Calculated properties

the (010) Li2CaI4 surface [C2/m] (d_slab = 11.4 Å) was studied in r²SCAN, where its CBM depth below vacuum equals 2.42 eV. Within WC, hexagonal cadmium selenide (-1.5% uniaxial deformation along [11-20]) is found to have an atomic volume of 28.6 A^3/atom. In experiments on unstrained CdSe (P63mc), the volume is 28.05 Å³/atom (diffraction).